With r2SCAN+rVV10, we obtain for K2NaTlBr6 in P21/c a theoretical minimum direct energy gap of 2.06 eV and a theoretical SOC-corrected band gap of 1.90 eV.
With HSE06, we obtain for Na₂CaMnCl₆ in R3 a theoretical minimum direct energy gap of 5.96 eV.
With HSE06, we obtain for Cr(N2H5)2(SO4)2 in P-1 a theoretical minimum direct energy gap of 4.39 eV.
Calculations on Mg₁₉BeSe₂₀ in P3m1 with HSE06 yield a theoretical minimum direct energy gap of 1.41 eV.
Calculations on Sr₃ZnSb₂O₉ in P3̄m1 with HSE06 yield a theoretical minimum direct energy gap of 2.67 eV, a theoretical SOC-corrected band gap of 2.50 eV and a theoretical lowest direct bandgap including spin-orbit interaction of 2.66 eV.
Calculations on La₆Ge₃S₁₄ in P3 with HSE06 yield a theoretical minimum direct energy gap of 2.20 eV and a theoretical SOC-corrected band gap of 1.92 eV.
With HSE06, we obtain for RbLiTeI6 in P312 a theoretical minimum direct energy gap of 2.54 eV, a theoretical SOC-corrected band gap of 2.05 eV and a theoretical lowest direct bandgap including spin-orbit interaction of 2.07 eV.
Calculations on AgC₂N₃ in Pnma with HSE06 yield a theoretical minimum direct energy gap of 4.99 eV and a theoretical SOC-corrected band gap of 4.67 eV.
With HSE06, we obtain for Na₂NbIO₇ in Imma a theoretical minimum direct energy gap of 4.22 eV.
Calculations on CaMgTaN₃ in P2₁/m with HSE06 yield a theoretical minimum direct energy gap of 2.00 eV, a theoretical SOC-corrected band gap of 1.90 eV and a theoretical lowest direct bandgap including spin-orbit interaction of 1.99 eV.
Calculations on C₁₂H₁₄N₆O in Cc with HSE06 yield a theoretical minimum direct energy gap of 5.73 eV and a theoretical SOC-corrected band gap of 5.73 eV.
Calculations on Ga2Te3 in Cc with GW (G₀W₀@r2SCAN) yield a theoretical minimum direct energy gap of 1.74 eV, a quasiparticle renormalization factor Z at the VBM of 0.76, a quasiparticle renormalization factor Z at the CBM of 0.78, a theoretical SOC-corrected band gap of 1.43 eV and a theoretical lowest direct bandgap including spin-orbit interaction of 1.57 eV. In the lab, Ga2Te3 (sphalerite, F-43m) shows a band gap of 1.35 eV (298 K).
Calculations on pyrite-type MnSe2 in Pa-3 with HSE06+D3 (remark: D3 may have made this false) yield a theoretical minimum direct energy gap of 1.80 eV.
With r2SCAN+rVV10, we obtain for AgPb2Cl5 in C2/c a theoretical minimum direct energy gap of 2.63 eV and a theoretical SOC-corrected band gap of 2.02 eV.
Calculations on KLaHgBr₆ in P3̄1c with r2SCAN+rVV10 yield a theoretical minimum direct energy gap of 2.82 eV and a theoretical SOC-corrected band gap of 2.74 eV.
Calculations on kesterite Ag₂ZnGeS₄ with HSE06 yield a theoretical minimum direct energy gap of 2.16 eV and a theoretical SOC-corrected band gap of 2.15 eV. As measured, Ag2ZnGeS4 (tetragonal, I-42m) has a band gap of 2.5 eV.
With r²SCAN, we obtain for LiGd₄AuO₈ in Cmmm a theoretical minimum direct energy gap of 2.31 eV and a theoretical SOC-corrected band gap of 2.33 eV.
Calculations on SrSn₄(PO₄)₆ in R3̄ with HSE06 yield a theoretical minimum direct energy gap of 5.81 eV, a theoretical SOC-corrected band gap of 5.81 eV and a theoretical lowest direct bandgap including spin-orbit interaction of 5.81 eV.
Calculations on ordered BaGe₁.₅Si₀.₅ in Pnma with HSE06 yield a theoretical minimum direct energy gap of 1.11 eV.
With HSE06, we obtain for U₃Pd₃Sb₄ in I4̄3d a theoretical minimum direct energy gap of 1.14 eV.
With HSE06, we obtain for Ba₂MnS₃ in Pnma a theoretical minimum direct energy gap of 2.78 eV.
Calculations on LiInZrBr₆ in P3̄1c with HSE06 yield a theoretical minimum direct energy gap of 2.33 eV and a theoretical SOC-corrected band gap of 2.10 eV.
With B3LYP, we obtain for In4Te3 in Pnnm (on the r2SCAN+rVV10 structure) a theoretical minimum direct energy gap of 0.83 eV. In the lab, In4Te3 (Pnnm) shows a band gap of 0.46 eV.
Calculations on KYSiS4 in P21 with HSE06 yield a theoretical minimum direct energy gap of 3.91 eV and a theoretical SOC-corrected band gap of 3.87 eV.
Calculations on C8H8BrNO in P-1 with HSE06 yield a theoretical minimum direct energy gap of 4.16 eV and a theoretical SOC-corrected band gap of 4.13 eV.
With HSE06, we obtain for kurgantaite SrCaB₅O₉Cl·H₂O a theoretical minimum direct energy gap of 7.32 eV.
With HSE06, we obtain for RbTaOBr₄ in C2 a theoretical minimum direct energy gap of 3.34 eV, a theoretical SOC-corrected band gap of 3.09 eV and a theoretical lowest direct bandgap including spin-orbit interaction of 3.13 eV.
With HSE06, we obtain for Ra₃HgTa₂O₉ in P3̄m1 a theoretical minimum direct energy gap of 4.99 eV, a theoretical SOC-corrected band gap of 4.57 eV and a theoretical lowest direct bandgap including spin-orbit interaction of 4.78 eV.
Calculations on C17H15N5O2 in P1 with HSE06 yield a theoretical minimum direct energy gap of 2.89 eV and a theoretical SOC-corrected band gap of 2.84 eV.
Calculations on BiScO₃ in R3c with HSE06 yield a theoretical minimum direct energy gap of 4.30 eV.
Calculations on TlLuMnSe3 in Cmcm with r2SCAN+rVV10 yield a theoretical minimum direct energy gap of 1.93 eV and a theoretical SOC-corrected band gap of 1.72 eV.
Calculations on Sr₃NbO₆ in P2₁/c with r2SCANh yield a theoretical minimum direct energy gap of 0.35 eV, a ρ of 4.95 g cm⁻³ and an energy relative to the most stable decomposition products of 113 meV per atom.